Simulation summary

Q: What does derived from a Pourbaix diagram (r2SCAN+U, with tabulated energies of ions and oxides) give for Cu₂Mn₃O₈ in C2/m, monoclinic?
A: The worst-case Pourbaix instability ΔG_pbx normalised per manganese atom (pH = 14, E = 0.6 to 1.5 V) is 0.72 eV.